First-principles data

When Mn3O4 (I41/amd) is measured, the highest zone-centre phonon is 660 cm⁻¹ (tetragonal spinel, single crystal, 300 K, Raman scattering). We ran HSE06+D3 on Mn3O4 (I41/amd) (remark: D3 may have made this false; without LO-TO splitting) and found that its highest zone-center phonon is 687 cm-1.

When In2NbO5 (P2/c) is calculated with r²SCAN, the calculated band gap is 1.00 eV.

We ran r²SCAN on a neutral aluminum vacancy (V_Al) in rhombohedral CuAlF6 (R-3, #148) (32-atom supercell) and found that its mean outward shift of the defect site's first shell of neighbours is 0.115 Å and its largest shift of a host atom is 0.134 Å.

We ran r²SCAN on orthorhombic VIrP (Pnma, #62) and found that its distance to the next valence band of its spin is 0.03 eV.

When monoclinic KSb3O5 (P21/c, #14) is calculated with r²SCAN, the nearest neighbours (Sb–O) is 1.95 Å and the nearest neighbours (K–O) is 2.70 Å.

When monoclinic Ag2PuBr8 (C2/m, #12) is calculated with HSE, the calculated band gap is 1.54 eV.

When orthorhombic LiFePtO4 (Imma, #74) is calculated with r²SCAN+U, the bulk modulus is 121 GPa.

When P41212 SiO2(001) on I4/mmm Ba2HfS4(001) is calculated with r²SCAN+rVV10 with HSE06 band edges, the valence offset (film less substrate) is -2.56 eV and the conduction offset (film less substrate) is 3.37 eV.

We ran r²SCAN+rVV10 on rhombohedral Y4Te3S (R-3m, #166) and found that its reflectance (450 nm) is 18 %, its reflectance (550 nm) is 26 %, its reflectance (633 nm) is 52 % and its reflectance (650 nm) is 57 %.

We ran r²SCAN on hexagonal V4GeC2S (P-6m2, #187) and found that its bulk modulus is 199 GPa.

We ran r²SCAN+rVV10 on a (100)-oriented surface of orthorhombic K2Sr4Ti5O14Cl2 (Fmm2, #42) and found that its surface energy is 0.19 J/m2.

We ran r²SCAN shifted to the HSE06 gap on Tl2Al2Sb2O7 (P-3m1) and found that its refractive index at long wavelengths is 1.97, its electronic permittivity is 3.87, its refractive index at 589 nm is 2.03, its birefringence at long wavelengths is 0.041, its birefringence at 589 nm is 0.047 and its Abbe number is 21.

When trigonal HfSnS4 (P3m1, #156) (ε_[1-100] = +4.5%, uniaxial) is calculated with rVV10, the lowest optical phonon at the zone centre (negative if imaginary) is 21.09 cm⁻¹.

When rhombohedral Nb2MoZn6 (R-3m, #166) is calculated with r²SCAN, the calculated band gap is 0.00 eV.

When tetragonal UCoSn5 (P4/mmm, #123) is calculated with PET-OMat-S (machine-learned potential), the shear modulus (Hill average) is 22.92 GPa, the Young's modulus (Hill average) is 61.70 GPa, the elastic constant C11 is 91.98 GPa, the elastic constant C12 is 65.52 GPa, the elastic constant C13 is 45.01 GPa and the elastic constant C33 is 105.5 GPa.

We ran r²SCAN+rVV10 on NiAs-type RhTe(10-10) on top of orthorhombic PbZrO3(001) and found that its shortest distance across is 3.01 Å and its interface dipole is 0.29 eV.

When TlTmTe2 (R-3m) is measured, the density is 7.58 g/cm³ (α-NaFeO2 type, X-ray density). We ran HSEsol on TlTmTe2 (R-3m) and found that its density is 7.99 g/cm³ and its energy above competing phases is -51 meV/atom.

When cubic YScNiZn (F-43m, #216) is calculated with r²SCAN, the interband ε2 (3 eV) is 6.6 and the interband ε2 (5 eV) is 6.0.

We ran GGA-PBEsol on tetragonal Mn2IrGe (P4/mmm, #123) and found that its elastic constant C12 is 198.7 GPa, its elastic constant C13 is 161.6 GPa, its elastic constant C33 is 349.2 GPa, its elastic constant C44 is 125.0 GPa, its largest spin moment on one atom is 2.454 μB and its Poisson's ratio (Hill average) is 0.303.

We ran r²SCAN+rVV10 on monoclinic Li3Sr2USe6 (C2/m, #12) and found that its largest spin moment within a sphere is 1.35 μB.

We ran r²SCAN+U+rVV10 on monoclinic CsTiI3 (C2/c, #15) and found that its rms displacement along one axis at 298 K (Cs) is 0.207 Å, its rms displacement along one axis at 298 K (Ti) is 0.148 Å and its rms displacement along one axis at 298 K (I) is 0.169 Å.

We ran HSE on LaAg2Al2 (Fmmm) and found that its volume is 21.7 Å³/atom.

When hexagonal YPtSn (P-62m, #189) is calculated with PBEsol with spin–orbit coupling, the superconducting temperature at other mu star (0.10) is 0.00 K and the superconducting temperature at other mu star (0.16) is 0.00 K.

When Li2UTi2Se6 (C2/m) is calculated with r²SCAN, the volume is 22.3 Å³/atom.

When tetragonal HfWMn2 (P4/mmm, #123) is calculated with r²SCAN, the interband ε2 (3 eV) is 29 and the interband ε2 (5 eV) is 14.

When monoclinic CuScSe2 (P21/c, #14) is calculated with HSE, the calculated least direct gap is 1.57 eV and the calculated band gap with spin-orbit coupling is 1.48 eV.

We ran PET-OMat-S (machine-learned potential) on tetragonal Sc5NiAg4 (P4/mmm, #123) and found that its volume is 19.4 Å³/atom.

We ran r²SCAN on Ba3Ir/a-ZrO2 (remark: a learned potential made the glass; this method failed a lab check: effective work function on HfO₂) and found that its effective work function is 3.56 eV.

We ran r²SCAN on cubic Ni5Se8 (F-43m, #216) and found that its volume is 18.6 Å³/atom.

We ran r²SCAN with spin–orbit coupling on electron carriers in post-perovskite magnesium metagermanate and found that its highest power factor over relaxation time (300 K) is 2.3 ×10¹⁰ W/(m K² s), its highest power factor over relaxation time (600 K) is 6.5 ×10¹⁰ W/(m K² s) and its highest power factor over relaxation time (900 K) is 12 ×10¹⁰ W/(m K² s).

When trigonal BaScAu2Sb2 (P-3m1, #164) is calculated with r²SCAN+rVV10, the calculated band gap is 0.00 eV.

When AcH(CN2) (Cmcm) is calculated with r²SCAN, the nearest neighbours (C–N) is 1.23 Å and the nearest neighbours (Ac–H) is 2.68 Å.